DFT results

| compound | space group | experimental value | method | remark | result |
|---|---|---|---|---|---|
| triclinic Mn₅SbP₆O₂₄ | P1 | - | HSE06 | - | size of the largest magnetic moment inside any manganese atomic sphere 4.27 μ_B |
| Dy2CuB8O16 | P21/c | - | HSE06 | 4f moments left out | size of the largest magnetic moment inside any copper atomic sphere 0.78 μ_B |
| trigonal ThScI₆ | P3̄1m | - | HSE06 | - | size of the largest magnetic moment inside any scandium atomic sphere 0.48 μ_B |
| monoclinic Cr₂Ca₂O₇ | C2/m | - | HSE06 | - | size of the largest magnetic moment inside any chromium atomic sphere 0.78 μ_B |
| trigonal Cr₂PdRbO₈ | P3̄ | - | HSE06 | - | size of the largest magnetic moment inside any palladium atomic sphere 0.54 μ_B |
| Ti4SnTe8 | R-3m | - | HSE06 | - | size of the largest magnetic moment inside any titanium atomic sphere 0.71 μ_B |
| RbCeIn2Br6 | R3 | - | HSE06 | - | size of the largest magnetic moment inside any cerium atomic sphere 0.99 μ_B |
| rhombohedral MgTiSnP₃O₁₂ | R3c | - | HSE06 | - | size of the largest magnetic moment inside any titanium atomic sphere 0.71 μ_B |
| tetragonal TaPdF₆ | I4/mmm | - | HSE06 | - | size of the largest magnetic moment inside any palladium atomic sphere 0.81 μ_B |
| Fr2Li2CoO4 | P-1 | - | HSE06 | - | size of the largest magnetic moment inside any cobalt atomic sphere 3.04 μ_B; size of the largest magnetic moment inside any oxygen atomic sphere 0.46 μ_B |
| Mg3MnO4 | I4/mmm | - | HSE06 | - | size of the largest magnetic moment inside any manganese atomic sphere 4.17 μ_B |
| orthorhombic MnTl₂LiBr₅ | Cmc2₁ | - | HSE06 | - | size of the largest magnetic moment inside any manganese atomic sphere 4.55 μ_B |
| Mo9O26 | P2/c | - | HSE06 | - | size of the largest magnetic moment inside any molybdenum atomic sphere 0.15 μ_B |
| monoclinic manganese(II) titanate | C2/m | MnTiO3 (R-3): ordered moment 4.55 μB (powder, for Mn, 4.2 K, neutron diffraction) | HSE06 | - | size of the largest magnetic moment inside any manganese atomic sphere 4.21 μ_B |
| monoclinic Mn₄(C₂O₄)(PO₄)₂·2H₂O | P2₁/c | - | HSE06 | - | size of the largest magnetic moment inside any manganese atomic sphere 4.24 μ_B |
| tetragonal UCs₂SCl₅ | I4mm | - | HSE06 | - | size of the largest magnetic moment inside any uranium atomic sphere 1.09 μ_B; size of the largest magnetic moment inside any sulfur atomic sphere 0.10 μ_B |
| monoclinic TiUNaO₅ | C2/c | - | HSE06 | - | size of the largest magnetic moment inside any uranium atomic sphere 0.88 μ_B |
| (H3O)FeMo2O8·2H2O | P1 | - | HSE06 | - | size of the largest magnetic moment inside any iron atomic sphere 4.06 μ_B |
| trigonal LiRbSbCl₆ | P312 | - | HSE06 | - | size of the largest magnetic moment inside any antimony atomic sphere 0.19 μ_B; size of the largest magnetic moment inside any chlorine atomic sphere 0.11 μ_B |
| monoclinic NiAgP₄O₁₂ | C2/c | - | HSE06 | - | size of the largest magnetic moment inside any nickel atomic sphere 1.75 μ_B; size of the largest magnetic moment inside any silver atomic sphere 0.61 μ_B |
| monoclinic Ni₂Na₂TeO₆ | C2/m | - | HSE06 | - | size of the largest magnetic moment inside any nickel atomic sphere 1.70 μ_B |
| triclinic FeAl₂P₃O₁₂ | P1 | - | HSE06 | - | size of the largest magnetic moment inside any iron atomic sphere 3.90 μ_B; size of the largest magnetic moment inside any oxygen atomic sphere 0.11 μ_B |
| CuMg14FeO16 | P4/mmm | - | HSE06 | - | size of the largest magnetic moment inside any iron atomic sphere 3.73 μ_B; size of the largest magnetic moment inside any copper atomic sphere 0.48 μ_B; size of the largest magnetic moment inside any oxygen atomic sphere 0.13 μ_B |
| monoclinic MnNi₂Na₂O₆ | C2/m | - | HSE06 | - | size of the largest magnetic moment inside any manganese atomic sphere 2.63 μ_B; size of the largest magnetic moment inside any nickel atomic sphere 0.92 μ_B; size of the largest magnetic moment inside any oxygen atomic sphere 0.12 μ_B |
| monoclinic PuCoRbCl₆ | C2 | - | HSE06 | - | size of the largest magnetic moment inside any plutonium atomic sphere 4.71 μ_B; size of the largest magnetic moment inside any cobalt atomic sphere 2.69 μ_B |
| trigonal Mn₃La₂SrO₉ | P3̄c1 | - | HSE06 | - | size of the largest magnetic moment inside any manganese atomic sphere 3.30 μ_B |
| Fr2CuMnCl6 | I4/mmm | - | HSE06 | - | size of the largest magnetic moment inside any manganese atomic sphere 4.34 μ_B; size of the largest magnetic moment inside any copper atomic sphere 0.60 μ_B |
| triclinic VSc₂MnO₆ | P1 | - | HSE06 | - | size of the largest magnetic moment inside any manganese atomic sphere 4.09 μ_B; size of the largest magnetic moment inside any vanadium atomic sphere 0.80 μ_B |
| Sr3Ca5Mn7TiO24 | Cm | - | HSE06 | - | size of the largest magnetic moment inside any manganese atomic sphere 2.56 μ_B |
| orthorhombic Cu₄Ti₃Ge₄ | Immm | - | HSE06 | - | size of the largest magnetic moment inside any titanium atomic sphere 0.54 μ_B |
| monoclinic copper(II) orthovanadate | P2₁/c | - | HSE06 | - | size of the largest magnetic moment inside any copper atomic sphere 0.75 μ_B |
| tetragonal CrGaCuO₄ | P4₁22 | - | HSE06 | - | size of the largest magnetic moment inside any chromium atomic sphere 2.42 μ_B; size of the largest magnetic moment inside any copper atomic sphere 0.77 μ_B |